{"compound": "WSnSeS3", "system": "nanosheet", "method": "r2SCAN+rVV10", "formation enthalpy [eV per atom]": -0.30}
{"compound": "CsFe2S3", "space_group": "Cmcm", "method": "r2SCAN+rVV10", "formation enthalpy [eV per atom]": -0.95}
{"compound": "LuScCS", "space_group": "R3m", "method": "PBEsol", "formation enthalpy [eV per atom]": -1.40}
{"compound": "HfMoO4", "space_group": "P2/c", "method": "r2SCAN+U", "formation enthalpy [eV per atom]": -2.91}
{"compound": "LiCa2C3H", "space_group": "P4/mbm", "method": "r2SCAN", "formation enthalpy [eV per atom]": -0.38}
{"compound": "V6Mn7", "space_group": "R-3m", "method": "r2SCAN", "formation enthalpy [eV per atom]": 0.06}
{"compound": "V2Ni3Ru", "space_group": "Cmmm", "method": "r2SCAN", "formation enthalpy [eV per atom]": -0.18}
{"compound": "LuNi", "space_group": "Pnma", "method": "r2SCAN", "formation enthalpy [eV per atom]": -0.45, "experimental value": "formation enthalpy = -95 kJ/mol (by high-temperature direct synthesis calorimetry)"}
{"compound": "Hf4TaC5", "space_group": "I4/m", "method": "LDA", "remark": "doubtful: it includes the strain energy of another functional's geometry", "formation enthalpy [eV per atom]": -1.04}
{"compound": "Ti3Ir2Au3", "space_group": "P-62m", "method": "r2SCAN", "formation enthalpy [eV per atom]": -0.66}
{"compound": "tetragonal BaGd2Mn2O7", "space_group": "P42/mnm", "method": "r2SCAN", "formation enthalpy [eV per atom]": -2.98}
{"compound": "TaVIr2", "space_group": "P4/mmm", "system": "superlattice, 1/1 stacking", "method": "TPSS", "formation enthalpy [eV per atom]": -0.55}
{"compound": "MgRuIrGe", "space_group": "F-43m", "method": "PET-OMat-S (machine-learned potential)", "formation enthalpy [eV per atom]": -0.30}
{"compound": "Fe2B7", "space_group": "Pbam", "method": "r2SCAN", "formation enthalpy [eV per atom]": -0.10}
{"compound": "TiAlN2", "space_group": "I41/amd", "method": "HSE06", "formation enthalpy [eV per atom]": -1.45}
{"compound": "PbCd5S4Se2", "space_group": "P3m1", "method": "PET-OMat-S (machine-learned potential)", "formation enthalpy [eV per atom]": -0.58}
{"compound": "SbB3N3", "space_group": "P-3", "method": "r2SCAN+rVV10", "formation enthalpy [eV per atom]": -1.18}
{"compound": "MgZnGeSi2O8", "space_group": "Cm", "method": "r2SCAN+D3(BJ)", "remark": "doubtful: it includes the strain energy of another functional's geometry", "formation enthalpy [eV per atom]": -2.43}
{"compound": "Ta2NbPt", "space_group": "P4/mmm", "method": "HSE06", "formation enthalpy [eV per atom]": -0.40}
{"compound": "Ba2SrZr2O7", "space_group": "I4/mmm", "method": "r2SCAN", "formation enthalpy [eV per atom]": -3.45}
{"compound": "xenotime-type LuPO4", "method": "r2SCAN+D3", "formation enthalpy [eV per atom]": -3.30, "experimental value": "formation enthalpy = -1956 kJ/mol (powder, 298.15 K, oxide-melt solution calorimetry)"}
{"compound": "La2PtAl", "space_group": "R3m", "method": "r2SCAN", "formation enthalpy [eV per atom]": -0.80}
{"compound": "PtH2Br2", "space_group": "Cmmm", "method": "HSE06+D3(BJ)", "formation enthalpy [eV per atom]": -0.01}
{"compound": "NaPt2Se3", "space_group": "R-3m", "method": "LDA", "formation enthalpy [eV per atom]": -0.54}
{"compound": "BaCaHf2O6", "space_group": "Imm2", "method": "r2SCAN", "formation enthalpy [eV per atom]": -3.61}
{"compound": "Ti4InPb", "space_group": "C2/m", "system": "superlattice, 2/2 stacking", "method": "PBEsol", "formation enthalpy [eV per atom]": -0.16}
{"compound": "Hf2ZrS2Se4", "space_group": "P3m1", "method": "vdW-DF-cx", "remark": "doubtful: it includes the strain energy of another functional's geometry", "formation enthalpy [eV per atom]": -1.56}
{"compound": "C6H6FeN3O2S", "space_group": "P-1", "method": "r2SCAN+rVV10", "formation enthalpy [eV per atom]": -0.09}
{"compound": "In2AlCrSe6", "space_group": "C2/c", "method": "r2SCAN", "formation enthalpy [eV per atom]": -0.74}
{"compound": "La3Ga5ZrO14", "space_group": "P321", "method": "r2SCAN", "formation enthalpy [eV per atom]": -2.88}
{"compound": "Ag2BiSb", "space_group": "Pmma", "system": "1 + 1 superlattice", "method": "mBEEF", "remark": "doubtful: it includes the strain energy of another functional's geometry", "formation enthalpy [eV per atom]": 0.07}
{"compound": "Sc4Se3S2", "space_group": "R-3m", "method": "r2SCAN+rVV10", "formation enthalpy [eV per atom]": -1.97}